Computed values

| crystal | space group | system | lab value | method | remark | result |
|---|---|---|---|---|---|---|
| K₆O₂Se | P3̄1m | (112̄0) surface, 10.3 Å film | - | LDA | - | E_vac − E_VBM 1.83 eV |
| Tl₂PdBr₂Cl₂ | Cmmm | - | - | r2SCAN+rVV10 | - | hole effective mass along c 0.41 m_0; b-axis hole effective mass 0.51 m_0; hole effective mass along the a axis 0.90 m_0 |
| V-Mn-Co compound VMn₂Co₃ | Cmmm | - | - | r2SCAN + spin-orbit coupling | - | μ_orb of V (spins ∥ a) -0.015 Bohr magnetons; m_orb(V) for M ∥ b -0.017 Bohr magnetons |
| BiTaO₄ (bismuth tantalum oxide) | Cm | - | - | r²SCAN | - | bulk modulus 100 GPa |
| La2Ni4GaSi | P-3m1 | - | - | r²SCAN | - | bulk modulus 102 GPa |
| Ag₂InGaTe₂Se₂ | C2 | (111̄) surface, top layer Te, then In, from the bulk band edges | - | r2SCAN+rVV10 | - | E_vac − E_VBM 5.40 eV |
| La2ScTiS6 | P21/c | - | - | r²SCAN | - | modulus of the scandium nuclear quadrupole coupling e²Qq/h 7.10 MHz; highest nuclear quadrupole resonance frequency of scandium 1.50 MHz; electric field gradient V_zz at Ti 5.35 ×10²¹ V/m²; electric field gradient asymmetry η at the titanium nucleus 0.64; modulus of the titanium nuclear quadrupole coupling e²Qq/h 32.0 MHz; highest nuclear quadrupole resonance frequency of titanium 6.55 MHz |
| IrSi₃P₃ | P2₁ | - | - | r2SCAN + spin-orbit coupling | - | undoped Seebeck coefficient at 900 K -386 uV/K |
| Cu₂CdGeTe₂Se₂ | I4̄2m | randomly mixed alloy | - | HSE06 | - | theoretical E_g 0.74 eV |
| Zr-In compound Zr₅In | P6̄2m | - | - | PBEsol | - | wavenumber of the lowest-lying optical phonon at the Brillouin zone centre (negative if imaginary) 79.39 cm-1 |
| Ir-Sn-Pb compound IrSnPb | P4/nmm | 1 + 1 superlattice | - | r²SCAN | - | average volume per atom 23.1 Å³/atom |
| perovskite NaOsO₃ | - | - | bulk modulus 152 GPa (orthorhombic perovskite, synchrotron XRD compression to 41 GPa) | RPBE | - | bulk modulus 145 GPa |
| NaSr₂InI₅Br | P1 | - | - | PBEsol | - | average volume per atom 42.0 Å³/atom |
| TiWN₃ (titanium tungsten nitride) | Imm2 | - | - | r²SCAN | - | density ρ 8.34 g/cc; cohesive energy 6.37 eV/atom; density of states at the Fermi level 0.26 per eV per atom |
| NaGa2I3 | I4/mmm | - | - | r2SCAN+rVV10 shifted to the HSE06 gap | - | theoretical absorption onset energy minus bandgap 0.02 eV; absorption threshold for vertical transitions at α = 10 μm⁻¹ 2.86 eV; α_dir(589 nm) 0.00 per μm; theoretical maximum power conversion efficiency of a 0.5 μm thick solar cell from direct absorption 17.7 % |
| Rb₂LaNpS₄ (rubidium lanthanum neptunium sulfide) | P2/m | - | - | r2SCAN+rVV10 | - | theoretical min. direct gap 0.93 eV |
| La-Mg-In compound LaMgIn₂ | Fm3̄m | - | - | r²SCAN | - | interband ε_2 at 0.5 eV 110; interband ε_2 at 0.75 eV 41; interband ε_2 at 1 eV 24; interband ε_2 at 1.25 eV 23; interband ε_2 at 1.5 eV 25; interband ε_2 at 2 eV 17 |
| TiRhCuGa | F-43m | +2.4% biaxial strain in the (111) plane | - | LDA | - | average volume per atom 13.7 Å³/atom |
| LaV₃O₉ (lanthanum vanadium oxide) | P2₁/m | substitutional terbium on the lanthanum site (Tb_{La}), in the growth that favours it most | - | r2SCAN with HSE06 band edges | further charges may be stable | midgap formation energy 0.70 eV |
| spinel Y₂MgS₄ | - | sulfur vacancy (V_{S}) | - | r2SCAN with HSE06 band edges | further charges may be stable | number of singly occupied orbitals in the +2 charge state 0.00; number of singly occupied orbitals in the +1 charge state 1; number of singly occupied orbitals in the 0 charge state 0.00 |
| Ag₄OF₂ | C2/m | (100) surface, top layer half a plane of F, then 2 Ag | - | r²SCAN | - | surface energy 0.51 J m-2 |
| Ce₄Si₃S₁₂ | R3c | - | - | r²SCAN | - | hole effective density of states (Nv) at 300 K 8.7e+20 per cm³; valence-band separation E_v1 − E_v2 within the VBM spin channel 0.00 eV; energy separation between the spin-up and spin-down valence-band maxima 1.08 eV |
| TiNi₂SiGe | P4/mmm | 2 + 2 superlattice | - | MACE-MPA-0 (machine-learned potential) | - | average volume per atom 13.6 Å³/atom |
| rock-salt HoTe | - | - | - | r2SCAN+rVV10 | - | spectral reflectance R(λ) at 450 nm 10 %; spectral reflectance R(λ) at 550 nm 32 %; spectral reflectance R(λ) at 633 nm 50 %; spectral reflectance R(λ) at 650 nm 53 % |
| NiGeO₃ | R3̄ | - | - | HSEsol | - | electron effective mass m* 0.32 m_0 |
| Ga4V2O9 | C2/m | - | - | HSE06 | - | theoretical min. direct gap 3.28 eV; theoretical E_g^SOC 3.28 eV |
| Ba₂TaVO₆ (barium tantalum vanadium oxide) | I4/mmm | - | - | r2SCAN+U and HSE06 | - | frequency ω of the strongest infrared-active mode 225 cm-1; band strength A of the most intense IR absorption 6027 km/mol; total infrared absorption intensity 13254 km/mol; highest LO frequency of the IR-active modes 711 cm-1 |
| Co₂HfSi₂ (cobalt hafnium silicide) | I4/mmm | substitutional lithium on the hafnium site (Li_{Hf}), 1 in 5 | - | HSE06 | - | density of states within about 0.4 eV of the Fermi energy 0.267 states/eV per atom |
| rhombohedral perovskite HgTiO₃ | R3̄c | - | - | r²SCAN | - | distance to the convex hull 73 meV per atom; cohesive energy 4.82 eV/atom; density ρ 8.62 g/cc; SOC-corrected formation energy -2.078 eV/atom |
| Zn₂SnSiAs₄ | I4̄ | - | - | r²SCAN | - | m_h (∥ ab) 0.40 m_0; hole effective mass along c 0.38 m_0 |
| Ca₃MnBr₈ (calcium manganese bromide) | R3̄m | - | - | r2SCAN+U+rVV10 | - | valence-band separation E_v1 − E_v2 within the VBM spin channel 0.12 eV |
| BiGeTe₃ | P3̄1m | - | - | HSEsol | - | theoretical E_g 0.75 eV |